Simulation summary

Crystal & Space group & Case & Method & Remark & Least direct gap by G0W0 from r2SCAN [eV] & Excess of the least direct gap over the band gap by G0W0 from r2SCAN [eV] & experiment \\
\hline
hexagonal H1 La1 S1 & P63/mmc & start: r²SCAN & G0W0@r²SCAN & - & 3.71 & 0.00 & - \\
monoclinic Cl3 Y1 & C2/m & - & G0W0@r²SCAN & - & 7.90 & 0.09 & - \\
sinoite (Si2ON2) & - & - & G0W0@r²SCAN & - & 7.63 & 0.00 & - \\
PmTaO4 & P21/c & start: r²SCAN & G0W0@r²SCAN & 4f levels left out & 5.82 & 0.14 & - \\
LaBiO2Te & Cmcm & start: r²SCAN & G0W0@r²SCAN & - & 2.27 & 0.31 & - \\
RhPS & Pca21 & - & G0W0@r²SCAN & - & 2.43 & 0.33 & - \\
orthorhombic Mg1 O4 S1 & Cmcm & start: r²SCAN & G0W0@r²SCAN & - & 9.77 & 0.08 & - \\
cubic Cs1 F6 Nb1 & Fm-3m & - & G0W0@r²SCAN & - & 10.73 & 0.00 & - \\
rhombohedral As1 K1 Mg4 P2 & R-3m & start: r²SCAN & G0W0@r²SCAN & - & 2.65 & 0.09 & - \\
beta-Ga2O3 & C2/m & start: r²SCAN & G0W0@r²SCAN & - & 4.93 & 0.05 & smallest direct gap = 4.9 eV (β, ARPES) \\
orthorhombic PbBr2 & - & start: r²SCAN & G0W0@r²SCAN & - & 4.80 & 0.14 & optical gap = 3.93 eV (8 K, two-photon excitation spectroscopy) \\
K3VO4 & I-42m & - & G0W0@r²SCAN & - & 6.22 & 0.07 & - \\
trigonal As2 Hg1 O6 & P-31m & start: r²SCAN & G0W0@r²SCAN & - & 3.92 & 0.80 & - \\
tetragonal Cl4 K2 Mg1 & I4/mmm & start: r²SCAN & G0W0@r²SCAN & - & 8.59 & 0.26 & - \\
KLa(O2)2 & I-42d & start: r²SCAN & G0W0@r²SCAN & - & 6.50 & 0.00 & - \\
orthorhombic Na2 S3 Ti1 & Imm2 & - & G0W0@r²SCAN & - & 2.75 & 0.00 & - \\
RhAsO4 & I41md & - & G0W0@r²SCAN & - & 1.46 & 0.28 & - \\
trigonal Ba3 O9 Sr1 Ta2 & P-3m1 & - & G0W0@r²SCAN & - & 5.62 & 0.07 & - \\
CsBH4S4 & Cc & start: r²SCAN & G0W0@r²SCAN & - & 6.58 & 0.08 & - \\
trigonal Al1 S1 Si1 Y1 & P3m1 & - & G0W0@r²SCAN & - & 1.72 & 0.78 & - \\
monoclinic Hg4 Mg6 P10 Sr5 & C2/m & start: r²SCAN & G0W0@r²SCAN & - & 1.50 & 0.00 & - \\
monoclinic Pd1 S1 Te1 & P21 & start: r²SCAN & G0W0@r²SCAN & - & 1.24 & 0.14 & - \\
monoclinic Mo1 O6 Sr3 & P21/c & start: r²SCAN & G0W0@r²SCAN & - & 4.30 & 0.17 & - \\